Crystal & Space group & System & Functional & Volume [Å³ per atom] & expt. \\
\hline
rhombohedral GdCeS$_2$ & R$\bar{3}$m & - & DFT (r2SCAN) & 23 & - \\
tetragonal TlLi$_2$ICl$_2$ & I$\bar{4}$2m & - & DFT-PBEsol & 26 & - \\
orthorhombic SnCu$_2$BaSe$_4$ & Ama2 & - & r2SCAN+rVV10 & 26 & volume 26.37 Å³/atom (298 K, diffraction) \\
GdCuZn2 & Cmcm & - & r2SCAN+rVV10 & 17 & - \\
monoclinic Au$_2$KCs$_3$AsP & Pm & - & PBE0 & 35 & - \\
monoclinic Al$_{11}$Sc$_{12}$SbN$_{24}$ & Pm & - & hybrid DFT (HSE06) & 12 & - \\
tetragonal PbMg$_2$GeSb$_4$ & I$\bar{4}$ & - & BLYP & 37 & - \\
SrCa2Br6 & C2/m & - & r2SCAN+rVV10 & 34 & - \\
RbZn4As3 & P4/mmm & - & MACE-MPA-0 (machine-learned potential) & 23 & volume 22.52 Å³/atom (200 K, diffraction) \\
monoclinic C$_{16}$H$_{19}$NO$_2$ & C2 & - & r2SCAN+rVV10 & 9 & - \\
orthorhombic Sc$_3$AsSe$_6$ & C222$_1$ & - & r2SCAN+rVV10 & 24 & - \\
monoclinic TiPb$_3$O$_5$ & P2$_1$ & - & DFT (r2SCAN) & 18 & - \\
PbPo & Fm-3m & - & DFT (r2SCAN) & 37 & volume 35.77 Å³/atom (diffraction) \\
trigonal SnLi$_2$P$_2$ & P$\bar{3}$m1 & - & PET-MAD-S 1.6 (machine-learned potential) & 18 & - \\
monoclinic CoZnSi$_2$O$_6$ & C2/c & - & r2SCAN+U & 11 & - \\
monoclinic In$_2$Cu$_2$Pd$_3$ & C2/m & - & BEEF-vdW & 16 & - \\
orthorhombic B$_6$AlPSb$_6$ & Imm2 & - & SevenNet-0 (machine-learned potential) & 19 & - \\
monoclinic Mg(ClO$_3$)$_2$·2H$_2$O & P2$_1$/c & - & r2SCAN+rVV10 & 11 & - \\
monoclinic SnTiRbCl$_6$ & C2 & - & r2SCAN+U+rVV10 & 30 & - \\
high-temperature YB$_3$H$_{12}$ & - & - & r2SCANh & 10 & - \\
tetragonal Ir$_5$CoFe$_2$ & I4/mmm & - & DFT (r2SCAN) & 13 & - \\
hexagonal W$_3$TaSe$_8$ & P$\bar{6}$m2 & (0001) biaxial strain, ε = +0.8% & rev-vdW-DF2 & 21 & - \\
monoclinic CdBF$_4$Br & C2/m & - & r2SCAN+rVV10 & 16 & - \\
tetragonal Zn$_2$AuMg & I4/mmm & - & DFT-PBEsol & 15 & - \\